Simulation summary

- InCoSr₂O₅ in Cmc2₁: r2SCAN+U net moment 0.0 μB per atom
- HgBa₂Te₂F₂ in P4̄m2: PBE0 bulk modulus 41 GPa
- Sm2Zr2O7 in Fd-3m: DFT (r2SCAN) bulk modulus 178 GPa [measured: bulk modulus = 173 GPa (ultrasonic pulse-echo)]
- Hf4GaAlC2 in P-6m2: DFT (r2SCAN) states at Fermi level with spin-orbit coupling 0.27 per eV per atom
- P2₁3 RhSi(110)/P4₂/mnm RuO₂(110) interface: r2SCAN+rVV10 work of separation 2.27 J/m², shortest distance across 1.63 Å, contact potential -0.398 eV
- Bi₂Ni in C2/m: PET-OMAD-S (machine-learned potential) volume 23 Å³ per atom
- AlGa₃N₃Sb in R3m: PET-OMat-S (machine-learned potential) lowest optical phonon at the zone centre (negative if imaginary) 96.11 cm⁻¹
- GaZnAg₆ (113) in P4/mmm: DFT (r2SCAN) surface energy 0.9 J/m²
- MoLa₂O₆ in I4₁/acd, substitutional N on the O site (N(O)), 32g position, fractional coordinates 0.17, 0.08, 0.84, growth environment where the defect forms most readily: r2SCAN with HSE06 band edges (remark: further charges may be stable) formation energy with Fermi level in mid gap 2.22 eV
- AlSr₂GeP in P2₁/m, P on the Ge site (P(Ge)), growth conditions giving the lowest defect formation energy: r2SCAN+rVV10 with HSE06 band edges formation energy with Fermi level in mid gap 0.60 eV
- Au₅Pd₅Mn₂ in C2/m: DFT (r2SCAN) magnetisation 0.57 T, spin polarisation at Fermi level -3 %
- LiBeCrP₂O₈ in P3: r2SCAN+U computed least direct gap 3.34 eV